DFT results

When Na2Pb2US6 (C2/m, No. 12) is calculated with r2SCAN+rVV10 shifted to the HSE06 gap, the refractive index at 589 nm normal to the ab plane is 2.54, the index of refraction for a-polarized light (589 nm) is 3.10 and the RI at 589 nm (along b) is 3.12. We ran r2SCAN+U shifted to the HSE06 gap on RbLaMnWO6 (P21, No. 4) and found that its refractive index n in the crystallographic c direction at λ = 589 nm is 2.17, its RI at 589 nm (along b) is 2.23 and its index of refraction for a-polarized light (589 nm) is 2.24. When Cd2GeO4 (Fddd) is calculated with r2SCAN shifted to the HSE06 gap, the index of refraction for a-polarized light (589 nm) is 2.00, the RI at 589 nm (along b) is 1.99 and the refractive index n in the crystallographic c direction at λ = 589 nm is 2.02. When KBS4O14 (Cc, No. 9) is calculated with r2SCAN shifted to the HSE06 gap, the RI at 589 nm (along b) is 1.53, the index of refraction at 589 nm for light polarized 5° from the c-axis is 1.54 and the index of refraction at 589 nm approximately perpendicular to the bc-plane is 1.55. When K3Mg2US6 (C2/m) is calculated with r2SCAN shifted to the HSE06 gap, the refractive index at 589 nm normal to the ab plane is 2.12, the RI at 589 nm (along b) is 2.25 and the index of refraction for a-polarized light (589 nm) is 2.25. When C24H16Cd2N14O6 (P-1) is calculated with r2SCAN+rVV10 shifted to the HSE06 gap, the index of refraction at 589 nm along a principal axis tilted 41° from a is 1.63, the index of refraction at 589 nm for light polarized 23° from the c-axis is 2.06 and the real part of the refractive index at 589 nm with the electric field 43° off the b axis is 2.22. In experiments on LiInS2 (Pna21), the refractive index is 2.0319 (single crystal, at 10000 nm, least principal value, as-grown) and the refractive index is 2.2011 (single crystal, at 600 nm, least principal value, as-grown). When LiInS2 (Pna21) is calculated with r2SCAN shifted to the HSE06 gap, the index of refraction for a-polarized light (589 nm) is 2.25, the RI at 589 nm (along b) is 2.25 and the refractive index n in the crystallographic c direction at λ = 589 nm is 2.26. We ran r2SCAN shifted to the HSE06 gap on NaNdCu2F8 (I422) and found that its ordinary refractive index at 589 nm is 1.49 and its refractive index n in the crystallographic c direction at λ = 589 nm is 1.51. We ran r2SCAN+U shifted to the HSE06 gap on RaCoO2Cl (Cmcm) and found that its index of refraction for a-polarized light (589 nm) is 1.91, its RI at 589 nm (along b) is 1.69 and its refractive index n in the crystallographic c direction at λ = 589 nm is 1.99. When KY(SeO3)2 (Pnma, No. 62) is calculated with r2SCAN shifted to the HSE06 gap, the index of refraction for a-polarized light (589 nm) is 1.71, the RI at 589 nm (along b) is 1.83 and the refractive index n in the crystallographic c direction at λ = 589 nm is 1.79. When Y(SH)2I (P21/m, No. 11) is calculated with r2SCAN+rVV10 shifted to the HSE06 gap, the index of refraction at 589 nm along a principal axis tilted 22° from a is 2.18, the RI at 589 nm (along b) is 2.30 and the index of refraction at 589 nm for light polarized 10° from the c-axis is 2.33. We ran r2SCAN shifted to the HSE06 gap on SrYBS4 (P21/m) and found that its index of refraction at 589 nm for light polarized 47° from the c-axis is 2.40, its RI at 589 nm (along b) is 2.42 and its index of refraction at 589 nm along a principal axis tilted 29° from a is 2.46. When Tl2RaS2 (R-3m, No. 166) is calculated with r2SCAN+rVV10 shifted to the HSE06 gap, the ordinary refractive index at 589 nm is 2.98 and the refractive index n in the crystallographic c direction at λ = 589 nm is 3.01. Experimentally, GdScO3 (Pnma) has a refractive index of 2.17 (film, ellipsometry at 400 nm). We ran r2SCAN shifted to the HSE06 gap on GdScO3 (Pnma) and found that its index of refraction for a-polarized light (589 nm) is 2.06, its RI at 589 nm (along b) is 2.02 and its refractive index n in the crystallographic c direction at λ = 589 nm is 2.07. We ran r2SCAN+rVV10 shifted to the HSE06 gap on K2ZrSe3 (Cmcm, No. 63) and found that its index of refraction for a-polarized light (589 nm) is 2.30, its RI at 589 nm (along b) is 2.39 and its refractive index n in the crystallographic c direction at λ = 589 nm is 3.20. When Ti3GeO8 (C222, No. 21) is calculated with r2SCAN shifted to the HSE06 gap, the index of refraction for a-polarized light (589 nm) is 2.27, the RI at 589 nm (along b) is 2.28 and the refractive index n in the crystallographic c direction at λ = 589 nm is 2.27.